DFT results

r2SCAN run on CaYMgZn in P4mm (remark: metallic, and in good metals electrons carry most of the heat) finished: electronic thermal conductivity from the Wiedemann–Franz law at 300 K = 18 W/m-K, K/μ = 1.99, longitudinal sound velocity vL = 4.36 km s⁻¹, transverse elastic wave velocity vt = 2.39 km s⁻¹, mean sound velocity vm = 2.66 km s⁻¹, Debye characteristic temperature = 267 K, minimum lattice thermal conductivity = 0.57 W/m-K
r2SCAN run on Nb3B2 in P4/mbm (remark: metallic, and in good metals electrons carry most of the heat) finished: electronic thermal conductivity from the Wiedemann–Franz law at 300 K = 83 W/m-K, K/μ = 1.40, longitudinal sound velocity vL = 7.81 km s⁻¹, transverse elastic wave velocity vt = 4.73 km s⁻¹, mean sound velocity vm = 5.23 km s⁻¹, Debye characteristic temperature = 667 K, minimum lattice thermal conductivity = 1.8 W/m-K
r2SCAN run on tetragonal Zr2Si in No. 140 (remark: metallic, and in good metals electrons carry most of the heat) finished: electronic thermal conductivity from the Wiedemann–Franz law at 300 K = 36 W/m-K, K/μ = 1.38, longitudinal sound velocity vL = 6.56 km s⁻¹, transverse elastic wave velocity vt = 3.98 km s⁻¹, mean sound velocity vm = 4.40 km s⁻¹, Debye characteristic temperature = 487 K, minimum lattice thermal conductivity = 1.1 W/m-K
r2SCAN run on BaNiGe in Pnma (remark: metallic, and in good metals electrons carry most of the heat) finished: electronic thermal conductivity from the Wiedemann–Franz law at 300 K = 5.7 W/m-K, K/μ = 2.11, longitudinal sound velocity vL = 3.58 km s⁻¹, transverse elastic wave velocity vt = 1.93 km s⁻¹, mean sound velocity vm = 2.15 km s⁻¹, Debye characteristic temperature = 219 K, minimum lattice thermal conductivity = 0.48 W/m-K
r2SCAN run on hexagonal Hf in No. 194 (remark: metallic, and in good metals electrons carry most of the heat) finished: electronic thermal conductivity from the Wiedemann–Franz law at 300 K = 14 W/m-K, K/μ = 1.99, longitudinal sound velocity vL = 3.74 km s⁻¹, transverse elastic wave velocity vt = 2.05 km s⁻¹, mean sound velocity vm = 2.29 km s⁻¹, Debye characteristic temperature = 241 K, minimum lattice thermal conductivity = 0.55 W/m-K [measured: Hf (hcp, P63/mmc): longitudinal speed of sound 3671 m/s, or 3.671 km/s (293 K), transverse speed of sound 2000 m/s; Hf (phase not stated): Debye temperature 252 K (low temperature limit)]
r2SCAN run on orthorhombic Mo5Pt3 in No. 65 (remark: metallic, and in good metals electrons carry most of the heat) finished: electronic thermal conductivity from the Wiedemann–Franz law at 300 K = 26 W/m-K, K/μ = 2.17, longitudinal sound velocity vL = 5.67 km s⁻¹, transverse elastic wave velocity vt = 3.03 km s⁻¹, mean sound velocity vm = 3.38 km s⁻¹, Debye characteristic temperature = 406 K, minimum lattice thermal conductivity = 1.1 W/m-K
r2SCAN run on orthorhombic RhCuGa2 in No. 67 (remark: metallic, and in good metals electrons carry most of the heat) finished: carrier thermal conductivity LσT at 300 K calculated with PBEsol = 27 W/m-K, K/μ = 2.08, longitudinal sound velocity vL = 5.40 km s⁻¹, transverse elastic wave velocity vt = 2.92 km s⁻¹, mean sound velocity vm = 3.26 km s⁻¹, Debye characteristic temperature = 409 K, minimum lattice thermal conductivity = 1.1 W/m-K
r2SCAN run on tetragonal Y5P4S in No. 87 (remark: metallic, and in good metals electrons carry most of the heat) finished: electronic thermal conductivity from the Wiedemann–Franz law at 300 K = 46 W/m-K, K/μ = 1.40, longitudinal sound velocity vL = 6.38 km s⁻¹, transverse elastic wave velocity vt = 3.86 km s⁻¹, mean sound velocity vm = 4.27 km s⁻¹, Debye characteristic temperature = 449 K, minimum lattice thermal conductivity = 0.98 W/m-K
r2SCAN run on hexagonal LaRhSn in No. 189 (remark: metallic, and in good metals electrons carry most of the heat) finished: electronic thermal conductivity from the Wiedemann–Franz law at 300 K = 6.3 W/m-K, K/μ = 2.98, longitudinal sound velocity vL = 4.08 km s⁻¹, transverse elastic wave velocity vt = 1.97 km s⁻¹, mean sound velocity vm = 2.21 km s⁻¹, Debye characteristic temperature = 231 K, minimum lattice thermal conductivity = 0.55 W/m-K [measured: Debye temperature 241 K (hexagonal ZrNiAl-type, single crystal, calorimetric, specific heat)]
r2SCAN run on rhombohedral Mg2RuGa3 in No. 166 (remark: metallic, and in good metals electrons carry most of the heat) finished: electronic thermal conductivity from the Wiedemann–Franz law at 300 K = 24 W/m-K, K/μ = 1.67, longitudinal sound velocity vL = 5.57 km s⁻¹, transverse elastic wave velocity vt = 3.22 km s⁻¹, mean sound velocity vm = 3.57 km s⁻¹, Debye characteristic temperature = 419 K, minimum lattice thermal conductivity = 1.0 W/m-K
r2SCAN run on orthorhombic Nd2ReC2 in No. 62 (remark: metallic, and in good metals electrons carry most of the heat) finished: electronic thermal conductivity from the Wiedemann–Franz law at 300 K = 11 W/m-K, K/μ = 1.83, longitudinal sound velocity vL = 4.67 km s⁻¹, transverse elastic wave velocity vt = 2.63 km s⁻¹, mean sound velocity vm = 2.92 km s⁻¹, Debye characteristic temperature = 330 K, minimum lattice thermal conductivity = 0.79 W/m-K
r2SCAN run on MoPt2-type WPt2, T/K = 300 (remark: metallic, and in good metals electrons carry most of the heat; the lattice part leaves out scattering by electrons, so may be too high) finished: electronic thermal conductivity from the Wiedemann–Franz law at 300 K = 45 W/m-K, lattice heat conductivity = 14 W/m-K, isotopically pure lattice thermal conductivity = 15 W/m-K, lattice thermal conductivity at a crystallite size of 100 nm = 11 W/m-K, thermal diffusivity of the lattice = 5.5 mm²/s, volumetric specific heat at constant volume = 2.63 MJ/(m³ K), Cv-weighted anharmonic phonon linewidth as % of frequency = 0.55
r2SCAN run on D022 TaAl3 in I4/mmm (remark: metallic, and in good metals electrons carry most of the heat) finished: electronic thermal conductivity from the Wiedemann–Franz law at 300 K = 30 W/m-K, K/μ = 1.24, longitudinal sound velocity vL = 6.53 km s⁻¹, transverse elastic wave velocity vt = 4.07 km s⁻¹, mean sound velocity vm = 4.49 km s⁻¹, Debye characteristic temperature = 534 K, minimum lattice thermal conductivity = 1.3 W/m-K
r2SCAN run on Ti2Ta2In in I4/mmm (remark: metallic, and in good metals electrons carry most of the heat) finished: electronic thermal conductivity from the Wiedemann–Franz law at 300 K = 23 W/m-K, K/μ = 1.99, longitudinal sound velocity vL = 4.68 km s⁻¹, transverse elastic wave velocity vt = 2.57 km s⁻¹, mean sound velocity vm = 2.86 km s⁻¹, Debye characteristic temperature = 324 K, minimum lattice thermal conductivity = 0.79 W/m-K
r2SCAN run on cubic MgNiCuSn in No. 216 (remark: metallic, and in good metals electrons carry most of the heat) finished: electronic thermal conductivity from the Wiedemann–Franz law at 300 K = 73 W/m-K, K/μ = 2.50, longitudinal sound velocity vL = 4.82 km s⁻¹, transverse elastic wave velocity vt = 2.46 km s⁻¹, mean sound velocity vm = 2.76 km s⁻¹, Debye characteristic temperature = 333 K, minimum lattice thermal conductivity = 0.89 W/m-K
r2SCAN run on Nb4InSiC2 in P-6m2 (remark: metallic, and in good metals electrons carry most of the heat) finished: electronic thermal conductivity from the Wiedemann–Franz law at 300 K = 22 W/m-K, K/μ = 1.97, longitudinal sound velocity vL = 6.46 km s⁻¹, transverse elastic wave velocity vt = 3.56 km s⁻¹, mean sound velocity vm = 3.97 km s⁻¹, Debye characteristic temperature = 480 K, minimum lattice thermal conductivity = 1.2 W/m-K